First-principles data

We ran r²SCAN, harmonic on RuRhSb2 (P21/c) (element: Sb) and found that its r2SCAN-calculated lowest optical vibrational frequency at Γ (minus sign for imaginary modes) is 76 cm-1, its r2SCAN wavenumber of the highest optical mode at Γ excluding the non-analytical term is 243 cm-1, its lowest r2SCAN phonon frequency at zone-boundary points q = G/2 (negative if imaginary) is 57 cm-1, its r2SCAN most negative phonon frequency (0 if no imaginary modes) is 0 cm-1, its ω_max (r2SCAN) is 255 cm-1 and its mode-averaged phonon frequency ω_avg from the r2SCAN meta-GGA is 158 cm-1.
We ran r²SCAN+rVV10, harmonic on vanadyl phosphate (P4/nmm) and found that its r2SCAN-calculated lowest optical vibrational frequency at Γ (minus sign for imaginary modes) is -43 cm-1, its r2SCAN wavenumber of the highest optical mode at Γ excluding the non-analytical term is 1136 cm-1, its lowest r2SCAN phonon frequency at zone-boundary points q = G/2 (negative if imaginary) is 68 cm-1, its r2SCAN most negative phonon frequency (0 if no imaginary modes) is -43 cm-1 and its ω_max (r2SCAN) is 1183 cm-1.
When Sr2PdO3 (Immm) is calculated with r²SCAN, harmonic, the r2SCAN-calculated lowest optical vibrational frequency at Γ (minus sign for imaginary modes) is -89 cm-1, the r2SCAN wavenumber of the highest optical mode at Γ excluding the non-analytical term is 624 cm-1, the lowest r2SCAN phonon frequency at zone-boundary points q = G/2 (negative if imaginary) is -80 cm-1, the r2SCAN most negative phonon frequency (0 if no imaginary modes) is -89 cm-1 and the ω_max (r2SCAN) is 748 cm-1.
Measurements on As2O3 (P21/c) find a highest zone-centre phonon of 814 cm⁻¹ (Raman). When As2O3 (Fdd2) is calculated with r²SCAN+rVV10, harmonic, the r2SCAN-calculated lowest optical vibrational frequency at Γ (minus sign for imaginary modes) is 10 cm-1, the r2SCAN wavenumber of the highest optical mode at Γ excluding the non-analytical term is 831 cm-1, the lowest r2SCAN phonon frequency at zone-boundary points q = G/2 (negative if imaginary) is 8 cm-1 and the ω_max (r2SCAN) is 832 cm-1.
We ran r²SCAN, harmonic on niobium dioxyfluoride (P3m1) and found that its r2SCAN-calculated lowest optical vibrational frequency at Γ (minus sign for imaginary modes) is 43 cm-1, its r2SCAN wavenumber of the highest optical mode at Γ excluding the non-analytical term is 881 cm-1, its lowest r2SCAN phonon frequency at zone-boundary points q = G/2 (negative if imaginary) is 5 cm-1, its r2SCAN most negative phonon frequency (0 if no imaginary modes) is 0 cm-1, its ω_max (r2SCAN) is 986 cm-1 and its mode-averaged phonon frequency ω_avg from the r2SCAN meta-GGA is 342 cm-1.
When Fr2PoI4Br2 (I4/mmm) is calculated with r²SCAN, harmonic, the r2SCAN-calculated lowest optical vibrational frequency at Γ (minus sign for imaginary modes) is -6 cm-1, the r2SCAN wavenumber of the highest optical mode at Γ excluding the non-analytical term is 165 cm-1, the lowest r2SCAN phonon frequency at zone-boundary points q = G/2 (negative if imaginary) is 15 cm-1 and the ω_max (r2SCAN) is 185 cm-1.
We ran r²SCAN, harmonic on CaBiWO4(AsO4) (I-4) and found that its r2SCAN-calculated lowest optical vibrational frequency at Γ (minus sign for imaginary modes) is 64 cm-1, its r2SCAN wavenumber of the highest optical mode at Γ excluding the non-analytical term is 914 cm-1, its lowest r2SCAN phonon frequency at zone-boundary points q = G/2 (negative if imaginary) is -56 cm-1, its r2SCAN most negative phonon frequency (0 if no imaginary modes) is -56 cm-1 and its ω_max (r2SCAN) is 915 cm-1.